According to r²SCAN, VN (vanadium nitride) (No. 187) (at the lattice parameters of TaN) (remark: doubtful) has a density of states within about 0.2 eV of the Fermi level of 0.145 states/eV per atom. According to r²SCAN, Al4CuPt (No. 97) has a density of states within about 0.2 eV of the Fermi level of 0.362 states/eV per atom, a Drude plasma energy (mean over directions) of 6.943 eV, a Drude plasma energy (in the basal plane) of 7.197 eV, a Drude plasma energy (along c) of 6.405 eV, a resistivity times mean free path, ρλ (mean over directions) of 9.771 10⁻¹⁶ Ω m² and a resistivity times mean free path, ρλ (in the basal plane) of 9.502 10⁻¹⁶ Ω m². According to r²SCAN, Ir2P (Fm-3m) has a density of states within about 0.2 eV of the Fermi level of 0.262 states/eV per atom, a mean Fermi velocity of 11.20 10⁵ m/s, a Drude plasma energy (mean over directions) of 7.934 eV and a resistivity times mean free path, ρλ (mean over directions) of 9.211 10⁻¹⁶ Ω m². At the DFT-LDA level, Heusler AlRu2Nb (at 9 gigapascals) shows a density of states within about 0.2 eV of the Fermi level of 0.096 states/eV per atom. At the r²SCAN level, Pt5Y (No. 191) shows a density of states within about 0.2 eV of the Fermi level of 0.630 states/eV per atom, a Drude plasma energy (mean over directions) of 5.443 eV, a Drude plasma energy (in the basal plane) of 4.772 eV, a Drude plasma energy (along c) of 6.583 eV, a resistivity times mean free path, ρλ (mean over directions) of 9.774 10⁻¹⁶ Ω m² and a resistivity times mean free path, ρλ (in the basal plane) of 12.89 10⁻¹⁶ Ω m². According to r²SCAN, PtMg (P213) has a density of states within about 0.2 eV of the Fermi level of 0.357 states/eV per atom. At the r²SCAN level, InCuSn2 (No. 187) shows a density of states within about 0.2 eV of the Fermi level of 0.394 states/eV per atom, a Drude plasma energy (mean over directions) of 7.864 eV, a Drude plasma energy (in the basal plane) of 8.199 eV, a Drude plasma energy (along c) of 7.148 eV, a resistivity times mean free path, ρλ (mean over directions) of 9.735 10⁻¹⁶ Ω m² and a resistivity times mean free path, ρλ (in the basal plane) of 9.285 10⁻¹⁶ Ω m². According to r²SCAN, In (I4/mmm) (at 0.5 GPa) has a density of states within about 0.2 eV of the Fermi level of 0.417 states/eV per atom, a mean Fermi velocity of 15.89 10⁵ m/s, a Drude plasma energy (mean over directions) of 10.96 eV, a Drude plasma energy (in the basal plane) of 11.16 eV, a Drude plasma energy (along c) of 10.53 eV and a resistivity times mean free path, ρλ (mean over directions) of 6.993 10⁻¹⁶ Ω m². Experimentally, In (I4/mmm) at ambient pressure has a plasma energy of 10.9 eV (unrestricted Drude plus two-Lorentz fit). At the GGA-PBEsol level, B1 niobium carbide shows a density of states within about 0.2 eV of the Fermi level of 0.361 states/eV per atom, a mean Fermi velocity of 8.205 10⁵ m/s, a shear modulus (Hill average) of 213.7 GPa, a Young's modulus (Hill average) of 524.9 GPa, an elastic constant C11 of 718.8 GPa and an elastic constant C12 of 123.3 GPa. Experiment gives NbC (Fm-3m) a shear modulus of 182 GPa, a Young's modulus of 580 GPa, a C11 of 620 GPa (rock salt, single crystal) and a C12 of 200 GPa (rock salt, single crystal). At the LDA (VWN) level, TiAl (No. 194) shows a density of states within about 0.2 eV of the Fermi level of 1.191 states/eV per atom and a mean Fermi velocity of 3.011 10⁵ m/s. According to r²SCAN, ordered W0.5Mo0.5N (No. 25) has a density of states within about 0.2 eV of the Fermi level of 0.507 states/eV per atom and a mean Fermi velocity of 5.588 10⁵ m/s. According to RPBE, hcp Mg (P63/mmc) has a density of states within about 0.2 eV of the Fermi level of 0.388 states/eV per atom, a mean Fermi velocity of 9.876 10⁵ m/s, a Drude plasma energy (mean over directions) of 7.635 eV, a Drude plasma energy (in the basal plane) of 7.427 eV, a Drude plasma energy (along c) of 8.035 eV and a resistivity times mean free path, ρλ (mean over directions) of 9.593 10⁻¹⁶ Ω m². According to GGA-PBEsol, Al2CuAg (No. 10) has a density of states within about 0.2 eV of the Fermi level of 0.320 states/eV per atom, a mean Fermi velocity of 8.768 10⁵ m/s, a shear modulus (Hill average) of 35.60 GPa, a Young's modulus (Hill average) of 96.54 GPa, a Poisson's ratio (Hill average) of 0.356 and a longitudinal speed of sound in a polycrystal of 5.013 km/s. At the r²SCAN level, fluorite-type germanium dioxide (remark: doubtful) shows a density of states within about 0.2 eV of the Fermi level of 0.013 states/eV per atom. According to PBE+D3, antifluorite Be2B (Fm-3m) has a density of states within about 0.2 eV of the Fermi level of 0.239 states/eV per atom and a mean Fermi velocity of 9.986 10⁵ m/s. According to r²SCAN, TiTaC2 (No. 187) has a density of states within about 0.2 eV of the Fermi level of 0.275 states/eV per atom, a mean Fermi velocity of 6.308 10⁵ m/s, a Drude plasma energy (mean over directions) of 4.949 eV, a Drude plasma energy (in the basal plane) of 3.732 eV, a Drude plasma energy (along c) of 6.756 eV and a resistivity times mean free path, ρλ (mean over directions) of 13.25 10⁻¹⁶ Ω m². According to PBEsol+SOC, AlRhMoNb (No. 99) has a density of states within about 0.2 eV of the Fermi level of 0.828 states/eV per atom and a mean Fermi velocity of 2.764 10⁵ m/s. At the GGA-PBEsol level, Ta3Sb2 (No. 166) (at the lattice parameters of V3Sb2) shows a density of states within about 0.2 eV of the Fermi level of 0.592 states/eV per atom. At the GGA-PBE level, B2 ZnNi (at the lattice parameters of NiAl) shows a density of states within about 0.2 eV of the Fermi level of 0.590 states/eV per atom, a mean Fermi velocity of 4.529 10⁵ m/s and a largest spin moment on one atom of 0.000 μB. According to GGA-PBEsol, BaGe (barium monogermanide) (No. 63) has a density of states within about 0.2 eV of the Fermi level of 0.327 states/eV per atom, a mean Fermi velocity of 3.564 10⁵ m/s, a Drude plasma energy (mean over directions) of 2.061 eV and a resistivity times mean free path, ρλ (mean over directions) of 50.33 10⁻¹⁶ Ω m². According to PBE+D3, rock-salt LaS (Fm-3m) has a density of states within about 0.2 eV of the Fermi level of 0.558 states/eV per atom, a mean Fermi velocity of 7.095 10⁵ m/s, a Drude plasma energy (mean over directions) of 5.809 eV and a resistivity times mean free path, ρλ (mean over directions) of 11.05 10⁻¹⁶ Ω m². According to PBE+SOC, B2 AuZn (Pm-3m) (+1.6% biaxial strain in the (001) plane) has a density of states within about 0.2 eV of the Fermi level of 0.231 states/eV per atom and a mean Fermi velocity of 14.53 10⁵ m/s. According to GGA-PBE, MAX-phase Ti2CGe (+3% (0001) biaxial strain, out-of-plane dimension fixed) has a density of states within about 0.2 eV of the Fermi level of 0.419 states/eV per atom. At the GGA-PBE level, TaN (tantalum nitride) (No. 186) shows a density of states within about 0.2 eV of the Fermi level of 0.216 states/eV per atom, a mean Fermi velocity of 3.083 10⁵ m/s and an energy relative to the WC type structure of 392.6 meV/atom. According to GGA-PBEsol, TiN (titanium nitride) (+1% [111] uniaxial strain) has a density of states within about 0.2 eV of the Fermi level of 0.406 states/eV per atom, a mean Fermi velocity of 7.246 10⁵ m/s, a Drude plasma energy (mean over directions) of 7.869 eV, a Drude plasma energy (in the basal plane) of 7.924 eV, a Drude plasma energy (along c) of 7.758 eV and a resistivity times mean free path, ρλ (mean over directions) of 5.981 10⁻¹⁶ Ω m². Measurements on unstrained TiN (Fm-3m) find a plasma energy of 7 eV. At the GGA-PBE level, a (11-20)-oriented surface of MoHfCN (No. 156) (thickness t = 9.0 Å) shows a density of states within about 0.2 eV of the Fermi level of 0.581 states/eV per atom. At the r²SCAN level, NbW3 (Pm-3m) (on the lattice of NbIr3) shows a density of states within about 0.2 eV of the Fermi level of 1.216 states/eV per atom, a mean Fermi velocity of 4.035 10⁵ m/s, an elastic constant C12 of 635.3 GPa, an elastic constant C44 of -301.3 GPa, a Drude plasma energy (mean over directions) of 8.060 eV and a resistivity times mean free path, ρλ (mean over directions) of 4.264 10⁻¹⁶ Ω m². At the GGA-PBEsol level, NiRuNbSi2 (No. 119) (at the lattice parameters of ZrRuNiSi2) shows a density of states within about 0.2 eV of the Fermi level of 0.574 states/eV per atom. According to DFT-LDA, alpha-diplatinum silicide (+1% (001) biaxial strain, out-of-plane dimension fixed) has a density of states within about 0.2 eV of the Fermi level of 0.260 states/eV per atom, a mean Fermi velocity of 10.10 10⁵ m/s, an energy relative to the unstrained cell of 5.253 meV/atom and a mean in-plane stress, positive in tension of 5.456 GPa. At the BLYP level, a (110)-oriented surface of Al4W (No. 87) (thickness t = 9.3 Å) shows a density of states within about 0.2 eV of the Fermi level of 0.481 states/eV per atom. At the GGA-PBE level, SnCdS2 (No. 187) shows a density of states within about 0.2 eV of the Fermi level of 0.107 states/eV per atom. According to r²SCAN, ordered In0.5Al0.5P (No. 166) (at the lattice parameters of InGaP2) has a density of states within about 0.2 eV of the Fermi level of 0.438 states/eV per atom, a mean Fermi velocity of 5.570 10⁵ m/s, a Drude plasma energy (mean over directions) of 5.067 eV, a Drude plasma energy (in the basal plane) of 4.754 eV, a Drude plasma energy (along c) of 5.642 eV and a resistivity times mean free path, ρλ (mean over directions) of 13.45 10⁻¹⁶ Ω m².